According to r2SCAN, In3PTe2 [R3m] has an electron effective mass m* of 0.15 m_e.
According to r2SCAN, Na4Br3Cl [Pm-3m] (+2% biaxial strain parallel to (001)) has an electron effective mass m* of 0.35 m_e.
At the LDA level, CaZn2P2 [P-3m1] shows an electron effective mass m* of 0.31 m_e.
At the GLLB-SC level, ilmenite-type magnesium metagermanate [R-3] (under 12 GPa) shows an electron effective mass m* of 0.42 m_e.
At the PBE level, Na3LiH4 [Pm-3m] shows an electron effective mass m* of 0.64 m_e.
According to PBE, AlTiTaO6 [P4_2nm] has an electron effective mass m* of 1.37 m_e.
In the lab, unstrained SiC (3C, F-43m) shows an electron mass of 0.32 m_e (conductivity). At the PBEsol level, zinc-blende silicon carbide ([110] axis strained uniaxially by +0.8%) (remark: doubtful: differences from other cells or methods may come from unequal k-meshes, smearings or other settings) shows an electron effective mass m* of 0.29 m_e.
According to PBEsol, HfSnS4 [I-4] has an electron effective mass m* of 0.61 m_e.
At the r²SCAN+rVV10 level, rock-salt calcium sulfide [Fm-3m] shows an electron effective mass m* of 0.42 m_e.
According to r2SCAN, Ag3TaTe4 [P-43m] has an electron effective mass m* of 1.18 m_e.
At the PBEsol level, sodium zinc fluoride (NaZnF3) [Pm-3m] shows an electron effective mass m* of 0.46 m_e.
According to PBE, MgCdCu4Si2Se8 [Pm] (+2% biaxial strain parallel to (001)) has an electron effective mass m* of 0.10 m_e.
At the PBEsol level, rhombohedral sodium azide shows an electron effective mass m* of 1.48 m_e.
According to PBE, In2GaP3 [I-4m2] has an electron effective mass m* of 0.06 m_e.
According to PBE+D3(BJ), TaNbMo2O11 [R3m] has an electron effective mass m* of 0.69 m_e.
According to r2SCAN, TlCuO [I-4m2] has an electron effective mass m* of 0.50 m_e.
According to optB86b-vdW, Zn2STe [P-4m2] has an electron effective mass m* of 0.13 m_e.
At the PBE level, In3BP4 [P-43m] shows an electron effective mass m* of 0.28 m_e.
At the r2SCAN level, PbInBr3 [R-3] shows an electron effective mass m* of 0.99 m_e.
At the PBE level, K3TlCl4 [Pm-3m] shows an electron effective mass m* of 0.52 m_e.
In experiments on InGaP2 (alloy, F-43m), the electron mass is 0.092 m_e (film, optically detected cyclotron resonance). According to AM05, CuAu-ordered InGaP2 (+1% biaxial strain parallel to (001)) has an electron effective mass m* of 0.08 m_e.
According to PBE, InGaAlP3 [P3m1] ([0001] axis strained uniaxially by +2.4%) has an electron effective mass m* of 0.12 m_e.
According to r²SCAN+D3(BJ), berndtite (tin disulfide) [P-3m1] (under biaxial strain of +2% in the (0001) plane, other dimensions fixed) has an electron effective mass m* of 0.45 m_e.
At the RPBE level, SnSiO4 [I-4] (in the unit cell of GeSiO4) shows an electron effective mass m* of 0.56 m_e.
Measurements on GaP (F-43m) find an electron mass of 0.25 m_e (n-type, cyclotron mass, B along [100], pulsed-field cyclotron resonance). At the r²SCAN+SOC level, gallium phosphide (GaP) shows an electron effective mass m* of 0.32 m_e.
According to revPBE, CdZn2S3 [I-4m2] has an electron effective mass m* of 0.17 m_e.
At the r²SCAN+rVV10 level, Pb2IBr2Cl [Pmc21] shows an electron effective mass m* of 0.61 m_e.
According to PBEsol, vacancy-ordered double perovskite Cs2SnCl6 [Fm-3m] has an electron effective mass m* of 0.55 m_e.
At the LAK level, Cs4P3Cl3 [Cm] shows an electron effective mass m* of 2.87 m_e.
In the lab, SiO2 (amorphous) shows an electron mass of 0.5 m_e (film, tunnelling effective mass, thermally grown thin oxide, Fowler-Nordheim tunnelling). At the revPBE level, alpha-quartz SiO2 [P3121] (-2.4% biaxial strain in the (0001) plane) shows an electron effective mass m* of 0.50 m_e.
At the PBE+D4 level, rock-salt sodium bromide (under 4 GPa) shows an electron effective mass m* of 0.30 m_e.
According to mBJ, anti-CdCl2-type Cs2O [R-3m] (at 4.5 GPa) has an electron effective mass m* of 0.55 m_e.